Simulation summary

We ran GGA-PBEsol on Cs₂SnSe₃ (space group C2/m, #12) and found that its theoretical maximum bandgap in the neighbourhood of the Fermi energy is 1.732 eV and its theoretical energy gap between occupied and unoccupied states is 1.732 eV.

We ran r²SCAN on Tl₄ZnB₄O₉ (space group C2, #5) and found that its formation energy from the elements is -1.88 eV/atom.

When LaNb8N (space group P4/nmm) is calculated with r²SCAN, the V/N is 19.0 A^3/atom.

When Li₁₂O₅(O₂) (space group Pmmm, #47) is calculated with r²SCAN, the D_calc is 2.06 g cm⁻³, the E_compound − E_competing phases is 63 meV atom⁻¹ and the atomisation energy per atom is 3.87 eV/atom.

We ran SevenNet-l3i5+D3(BJ) (machine-learned potential) on a sheet of Bi5SbTe9 (space group Cm) (2 layers) and found that its cleavage energy is 0.45 J m⁻².

We ran GGA-PBEsol on RbYS₂ (space group R3̄m, #166) (under biaxial strain of -2% in the (0001) plane) and found that its GH is 30.20 GPa, its Young's modulus (Voigt–Reuss–Hill average) is 75.82 GPa, its c11 is 97.82 GPa, its c12 is 29.20 GPa and its c13 is 29.27 GPa.

When BaSnPoO6 (space group P312) is calculated with r²SCAN+rVV10, the magnetic moment is 0.00 μ_B/atom.

We ran PET-MAD-S 1.6+D3(BJ) (machine-learned potential) on a two-dimensional (2D) nanosheet of AgBiPCl (space group R3m, #160) (1 ML) and found that its cleavage energy is 0.84 J m⁻².

We ran r²SCAN on Ba2EuTaO6 (space group Fm-3m) and found that its D_calc is 7.51 g cm⁻³, its E_compound − E_competing phases is 7 meV atom⁻¹ and its atomisation energy per atom is 6.39 eV/atom.

We ran HSEsol on Rb₂PtTe₂ (space group Immm, #71) and found that its V/N is 34.1 A^3/atom.

We ran r²SCAN+rVV10 on Li₅ReO₆ (space group C2/m, #12) and found that its formation energy from the elements is -2.18 eV/atom.

When MgBeSi2N4 (space group Pc) is calculated with an optimally tuned hybrid (PBE-based), the theoretical optimally tuned hybrid-functional separation between the lowest direct gap and the fundamental gap is 0.31 eV, the tuned short-range Fock exchange fraction α is 29.3 % and the ⟨r²⟩ − ⟨r⟩² of the Wannier function used for tuning is 1.24 Å².

When tetragonal tungsten disilicide is calculated with r²SCAN, the D_calc is 9.90 g cm⁻³, the atomisation energy per atom is 6.08 eV/atom and the density of states at the Fermi level is 0.06 per eV per atom. Experimentally, WSi2 (I4/mmm) has a density of 9.75 g/cm³ (MoSi2 type (C11b), X-ray density).

When LaAlCO (space group P4/nmm) is calculated with r²SCAN, the magnetic moment is 0.00 μ_B/atom.

We ran PBE+D3(BJ) on a two-dimensional (2D) nanosheet of InGaSeTe (space group R3m, #160) (number of layers: 3) and found that its cleavage energy is 0.34 J m⁻².

When SnZn₂O₃ (space group I4/mmm, #139) is calculated with AM05 (remark: doubtful: it includes the strain energy of another functional's geometry), the formation energy from the elements is -1.12 eV/atom.

When TlTaB₂O₆ (space group Pmn2₁, #31) is calculated with r²SCAN, the electronic part of the relative permittivity (εel) is 3.63, the lowest zone-centre optical mode frequency is -17 cm^-1, the top of the phonon spectrum at Γ with the LO–TO correction applied is 1523 cm^-1 and the lattice contribution to the static permittivity is 13.5.

When BaAgSF (space group Cmme, #67) is calculated with r²SCAN, the magnetic moment is 0.00 μ_B/atom.

When monteponite (cadmium(II) oxide) (under biaxial strain of +0.75% in the (111) plane) is calculated with GGA-PBEsol, the lattice parameter along the a axis is 4.701 Å, the D_calc is 8.211 g cm⁻³, the average distance from each atom to its closest neighbor is 2.351 Å, the min. Cd–1NN distance is 2.351 Å, the maximum first-shell bond length around cadmium is 2.351 Å and the perpendicular strain ε⊥ along the (111) normal is -0.819 %. In the lab, unstrained CdO (cubic, Fm-3m) shows a = 4.695 Å. In the lab, unstrained CdO (monteponite, Fm-3m) shows a density of 8.2386 g/cm³ (X-ray).

We ran GGA-PBE on TiSe₂ (titanium diselenide) (space group P4₂/nmc, #137) and found that its theoretical electronic band gap is 0.00 eV. When TiSe2 (1T, normal state (1x1x1), P-3m1) is measured, the band gap is 0.08 eV (300 K, ARPES).

We ran r²SCAN+rVV10 on TlPb2BiTe4 (space group C2/m) and found that its D_calc is 8.00 g cm⁻³, its E_compound − E_competing phases is 19 meV atom⁻¹ and its atomisation energy per atom is 3.04 eV/atom.

When Ga₂Si₂O₇ (space group C2/m, #12) is calculated with a calculation of effective masses (r²SCAN on HSE06's structure, without spin-orbit coupling), the direction-averaged hole mass is 3.47 mₑ, the electron DOS mass is 0.40 mₑ, the m*e along the lightest axis is 0.38 mₑ, the m*e along the heaviest axis is 0.46 mₑ, the energy separation to the next conduction band at the CBM is 3.04 eV and the hole density-of-states effective mass is 5.79 mₑ.

When Mg₄AgAu₃Sb₄ (space group P4̄3m, #215) is calculated with GGA-PBEsol, the D_calc is 7.917 g cm⁻³, the average distance from each atom to its closest neighbor is 2.775 Å, the lattice parameter along the a axis is 6.456 Å, the average distance between Ag and its 8 nearest neighbours is 2.810 Å and the average distance between Au and its 8 nearest neighbours is 2.791 Å.

We ran r²SCAN+rVV10 on Lu₂MgSe₄ (space group C2/m, #12) and found that its theoretical electronic band gap is 1.71 eV.

We ran r²SCAN on GdNiPb (space group Pnma, #62) and found that its formation energy from the elements is -0.46 eV/atom.

When Ni₂Mn₃O₆ (space group C2, #5) is calculated with r²SCAN+U, the formation energy from the elements is -1.70 eV/atom.

We ran r²SCAN+U on MnFeF6 (space group P-421m) and found that its magnetic moment is 0.00 μ_B/atom.

We ran optB86b-vdW on Nb₂TaC₃ (space group P3̄m1, #164) and found that its DOS within ~0.2 eV of EF is 0.326 states/eV per atom.

When ZrNbI₅ (space group P1, #1) is calculated with r²SCAN+D4, the highest magnetic moment on any atom is 0.81 Bohr magnetons, the net magnetization is 0.00 T and the energy advantage of parallel spin alignment over the best alternative arrangement is -1 meV per magnetic atom.

We ran PET-OMat-S+D3(BJ) (machine-learned potential) on GaAl₂NP₂ (space group P3m1, #156) and found that its lowest q = 0 optical phonon frequency ν_opt (minus sign if imaginary) is 78.91 cm^-1.

We ran GGA-PBEsol on Ba₂Cd (space group I4/mmm, #139) and found that its clean-limit coherence length is 1707 nm, its product λ⟨ω²⟩ of EPC constant and mean square phonon frequency is 25 meV², its defect-free London length λL is 68 nm, its logarithmically averaged phonon energy ħω_log is 6.7 meV and its Jd (clean limit) is 1 MA/cm².

We ran GGA-PBEsol on the (112̄0) surface plane of LaAgO₂ (space group R3̄m, #166) (slab thickness = 7.6 Å) and found that its surface ionisation energy is 4.26 eV.